First-principles data

## B11 AuTi [P4/nmm]
PET-OMAD-S (machine-learned potential) results
remark: without LO-TO splitting
maximum zone-center phonon frequency (no LO-TO splitting): 281 1/cm

## LiN<sub>2</sub>Ta [R-3m]
DFT-r2SCAN results
remark: without LO-TO splitting
maximum zone-center phonon frequency (no LO-TO splitting): 689 1/cm

## TiMoN [P3m1]
DFT-PBEsol results
remark: without LO-TO splitting
maximum zone-center phonon frequency (no LO-TO splitting): 601 1/cm

## 2H-CSi [P6<sub>3</sub>mc], +0.8% biaxial strain in the (0001) plane
DFT-PBEsol results
remark: without LO-TO splitting
maximum zone-center phonon frequency (no LO-TO splitting): 819 1/cm
expt.: unstrained CSi (3C (zinc blende), F-43m): highest zone-centre phonon = 797.5 cm⁻¹ (292 K, FTIR reflectance)

## fluorite CaF<sub>2</sub>
DFT-PBEsol results
remark: without LO-TO splitting
maximum zone-center phonon frequency (no LO-TO splitting): 319 1/cm
expt.: highest zone-centre phonon = 320 cm⁻¹ (fluorite, Raman spectroscopy)

## B2 RhY [Pm-3m]
PET-OMAD-S (machine-learned potential) results
remark: without LO-TO splitting
maximum zone-center phonon frequency (no LO-TO splitting): 148 1/cm

## magnesite (CMgO<sub>3</sub>) [R-3c]
PET-OMAD-S (machine-learned potential) results
remark: without LO-TO splitting
maximum zone-center phonon frequency (no LO-TO splitting): 1434 1/cm
expt.: highest zone-centre phonon = 1446 cm⁻¹ (single crystal, Raman)

## Sn2GeSi [R3m]
DFT-PBEsol results
remark: without LO-TO splitting
maximum zone-center phonon frequency (no LO-TO splitting): 365 1/cm

## LiPb3BiO5 [Cm]
DFT-HSE06 results
remark: without LO-TO splitting
maximum zone-center phonon frequency (no LO-TO splitting): 672 1/cm

## K4ZnAs2 [R-3m], +2% biaxial strain in the (0001) plane, other dimensions held
PET-MAD-S 1.6 (machine-learned potential) results
remark: without LO-TO splitting
maximum zone-center phonon frequency (no LO-TO splitting): 331 1/cm

## AgAu [P4/mmm]
PET-OMAD-S (machine-learned potential) results
remark: without LO-TO splitting
maximum zone-center phonon frequency (no LO-TO splitting): 158 1/cm

## LiP<sub>2</sub>SbSe<sub>6</sub> [R-3]
DFT-r2SCAN results
remark: without LO-TO splitting
maximum zone-center phonon frequency (no LO-TO splitting): 479 1/cm

## Al<sub>2</sub>LiNi [Fm-3m]
DFT (LDA) results
remark: without LO-TO splitting
maximum zone-center phonon frequency (no LO-TO splitting): 494 1/cm

## Bi<sub>2</sub>Ca<sub>3</sub> [P-3m1]
DFT-PBEsol results
remark: without LO-TO splitting
maximum zone-center phonon frequency (no LO-TO splitting): 173 1/cm

## AlCuTi<sub>2</sub> [I4/mmm]
DFT-PBEsol results
remark: without LO-TO splitting
maximum zone-center phonon frequency (no LO-TO splitting): 375 1/cm

## Ba2ZrTe4 [Pbam]
r²SCAN+rVV10 results
remark: without LO-TO splitting
maximum zone-center phonon frequency (no LO-TO splitting): 203 1/cm

## Al<sub>3</sub>AsSb<sub>2</sub> [P3m1]
LAK results
remark: without LO-TO splitting
maximum zone-center phonon frequency (no LO-TO splitting): 364 1/cm

## CdO<sub>3</sub>Ti [Pna2<sub>1</sub>]
DFT-r2SCAN results
remark: without LO-TO splitting
maximum zone-center phonon frequency (no LO-TO splitting): 785 1/cm
expt.: CdO3Ti (R-3): highest zone-centre phonon = 694 cm⁻¹ (powder, Raman spectroscopy)

## CaLi<sub>2</sub>O<sub>4</sub>Pb [I-42m]
DFT-PBEsol results
remark: without LO-TO splitting
maximum zone-center phonon frequency (no LO-TO splitting): 536 1/cm

## rock-salt CaS [Fm-3m], at 2 GPa
PET-OMAD-S (machine-learned potential) results
remark: without LO-TO splitting
maximum zone-center phonon frequency (no LO-TO splitting): 245 1/cm
expt.: CaS (Fm-3m) at ambient pressure: highest zone-centre phonon = 229 cm⁻¹ (single crystal, infrared reflection)

## Si<sub>2</sub>VZr [P4/mmm]
SevenNet-l3i5 (machine-learned potential) results
remark: without LO-TO splitting
maximum zone-center phonon frequency (no LO-TO splitting): 469 1/cm

## GeP<sub>2</sub>S<sub>6</sub>Sr [P2<sub>1</sub>]
r²SCAN+rVV10 results
remark: without LO-TO splitting
maximum zone-center phonon frequency (no LO-TO splitting): 644 1/cm

## β-Sn, +2.4% biaxial strain in the (001) plane
WC results
remark: without LO-TO splitting
maximum zone-center phonon frequency (no LO-TO splitting): 119 1/cm
expt.: unstrained Sn (β-Sn, I41/amd): highest zone-centre phonon = 132.5 cm⁻¹ (Γ5 mode, neutron scattering)

## Al<sub>3</sub>Ni [P-6m2]
DFT-PBEsol results
remark: without LO-TO splitting
maximum zone-center phonon frequency (no LO-TO splitting): 354 1/cm

## ilmenite MgO<sub>3</sub>Ti
DFT-PBEsol results
remark: without LO-TO splitting
maximum zone-center phonon frequency (no LO-TO splitting): 702 1/cm
expt.: highest zone-centre phonon = 714 cm⁻¹ (powder, 293 K, Raman spectroscopy)

## BaBr<sub>4</sub>Cd<sub>2</sub>I<sub>2</sub> [I4/mmm]
r²SCAN+rVV10 results
remark: without LO-TO splitting
maximum zone-center phonon frequency (no LO-TO splitting): 190 1/cm

## AlNaO<sub>2</sub> [P4/nmm]
DFT-r2SCAN results
remark: without LO-TO splitting
maximum zone-center phonon frequency (no LO-TO splitting): 948 1/cm

## ordered Ba<sub>0.5</sub>Ca<sub>0.5</sub>F<sub>2</sub> [Cmc2<sub>1</sub>]
DFT-r2SCAN results
remark: without LO-TO splitting
maximum zone-center phonon frequency (no LO-TO splitting): 437 1/cm

## O<sub>4</sub>SiTi [I-4m2]
DFT-PBE results
remark: without LO-TO splitting
maximum zone-center phonon frequency (no LO-TO splitting): 1045 1/cm

## NdTaO4 [P21]
DFT-PBEsol results
remark: without LO-TO splitting
maximum zone-center phonon frequency (no LO-TO splitting): 871 1/cm

## AsB<sub>3</sub>N<sub>4</sub> [P-43m]
PET-OMat-S (machine-learned potential) results
remark: without LO-TO splitting
maximum zone-center phonon frequency (no LO-TO splitting): 805 1/cm

## F<sub>6</sub>LuNa<sub>3</sub> [R3]
DFT-r2SCAN results
remark: without LO-TO splitting
maximum zone-center phonon frequency (no LO-TO splitting): 476 1/cm